Simulation summary

Compound & Symmetry & System & observed & Functional & Remark & Result \\
\hline
palmierite-type barium phosphate & - & - & - & HSE & - & total magnetic moment per atom 0.00 μ_B/atom \\
rhombohedral CoBO$_{3}$ & R$\bar{3}$c, no. 167 & vacant oxygen site & - & r²SCAN with HSE06 band edges & - & emission linewidth at room temperature for hole capture by the 0 charge state 0.47 eV \\
Th2Zn17-type Y$_{2}$Fe$_{17}$ & - & - & - & r²SCAN & metallic, and in good metals electrons carry most of the heat & Pugh's ratio B/G 1.90; speed of sound (longitudinal) 5.73 km s⁻¹; transverse acoustic velocity 3.19 km s⁻¹; Debye velocity 3.55 km s⁻¹; θ$_{Debye}$ 441 K; minimum lattice thermal conductivity κ$_{min}$ 1.2 W/m·K \\
monoclinic Hg$_{4}$ZnSTe$_{4}$ & Cm, no. 8 & - & - & r²SCAN & - & mass density 7.351 g/cc; mean nearest-neighbor separation 2.650 Å; unit-cell edge length a 14.85 Å; length of lattice vector b 4.496 Å; cell length c 10.96 Å; lattice angle β of the conventional cell 119.4 ° \\
cubic zinc telluride & F$\bar{4}$3m, no. 216 & complex formed by a vacant tellurium site and a chlorine-on-tellurium substitution & - & HSE & the host may rearrange around Cl_Te–v_Te(-1); the host may rearrange around Cl_Te(-1); v_Te can rearrange into a lower defect & binding energy (n-type limit, E$_{F}$ = E$_{c}$, isolated defects minus complex) 1.27 eV \\
C10H10Cl2N2O8 & P21/c & - & - & r²SCAN+rVV10 & - & 2p-projected electron count per N site in the occupied bands 3.5; occupied N 2p band centre relative to the VBM -6.44 eV; 3p-projected electron count per Cl site in the occupied bands 1.4; occupied Cl 3p band centre relative to the VBM -7.07 eV \\
monoclinic Nb$_{4}$VCrC$_{2}$N$_{4}$ & Cm, no. 8 & - & - & optPBE-vdW & - & density of states N(E) averaged over approximately E$_{F}$ ± 0.4 eV 0.412 states/eV per atom; energy relative to the composition-weighted average of Nb$_{2}$VCN$_{2}$ and Nb$_{2}$CrCN$_{2}$ in their Amm2 forms -7.916 meV per atom \\
tetragonal CaBi$_{2}$O$_{6}$ & P4$_{2}$/mnm, no. 136 & - & - & r²SCAN & - & average Ca Bader charge 1.62 e; average Bi Bader charge 2.63 e; average O Bader charge -1.15 e \\
orthorhombic LaRhGa$_{4}$ & Pmma, no. 51 & - & - & r²SCAN & - & ħω_p (intraband, unscreened) 2.56 eV; minimum Drude plasma frequency over polarization directions 2.27 eV; lowest plasmon energy ħω_pl 14.05 eV; solar absorptance of an opaque sample 41 %; daylight transmittance of a 10 nm film 14 %; width of the energy range where the principal components of Re ε differ in sign 0.00 eV \\
tetragonal BeCdGe$_{2}$As$_{4}$ & I$\bar{4}$, no. 82 & - & - & HSE & - & calculated max. energy gap near E$_{F}$ 1.044 eV; calculated HOMO-LUMO gap 1.044 eV \\
Ba7LaRh3 & R3m & - & - & r²SCAN+rVV10 & - & energy per unit area required to peel a layer from the bulk 33.9 meV Å⁻²; per-atom exfoliation energy 208 meV per atom; monolayer density of states at the Fermi level 0.52 per eV per atom; vacuum level shift ΔE$_{vac}$ across the layer 0.02 eV; layer thickness z$_{max}$ − z$_{min}$ from atomic coordinates 3.43 Å \\
barium(110) coating on niobium monoboride (010) & - & - & - & r²SCAN+rVV10 & - & ideal work of separation (W$_{sep}$) 1.50 J m-2; work of adhesion (capped at twice the metal surface energy) 0.80 J m-2; angle of contact 0 °; equilibrium interfacial distance d$_{0}$ 2.77 Å \\
hexagonal Mg$_{3}$RuPd$_{2}$Sn$_{3}$ & P$\bar{6}$2m, no. 189 & - & - & r²SCAN & - & plasma frequency ω$_{p}$ 3.93 eV; rms electron group velocity at E$_{F}$ 5.46 ×10⁵ m/s; electrical resistivity times electron MFP 19.6 ×10⁻¹⁶ Ω m²; minimum plasma energy ħω_p 3.15 eV; maximum plasma frequency 4.27 eV; product of bulk resistivity and mean free path (ρ$_{0λ}$) along the optimal axis 17.4 ×10⁻¹⁶ Ω m² \\
rhombohedral Rb$_{31}$Ga(BF$_{4}$)$_{2}$Br$_{24}$Cl$_{6}$ & R3m, no. 160 & - & - & derived from HSE06, and from the study of self-trapping (r²SCAN+rVV10, with the carrier's self-interaction removed), with any spin-orbit correction & - & calculated bandgap with any SOC correction, minus the depth of the hole polaron level 1.65 eV \\
tetragonal V$_{3}$Mn$_{2}$Ru & P4/mmm, no. 123 & - & - & r²SCAN & - & second-order elastic constant C$_{11}$ 245 GPa; second-order elastic constant C$_{12}$ 57.7 GPa; second-order elastic constant C$_{13}$ 58.4 GPa; second-order elastic constant C$_{33}$ 219 GPa; second-order elastic constant C$_{44}$ 98.1 GPa; second-order elastic constant C$_{66}$ 95.1 GPa \\
beta-MoSi2 & P6222 & -0.8% biaxial strain in the (10-10) plane & unstrained MoSi2 (I4/mmm): volume 13.42 Å³/atom (diffraction) & GGA-PBEsol & - & cell volume per atom 13.1 A^3/atom \\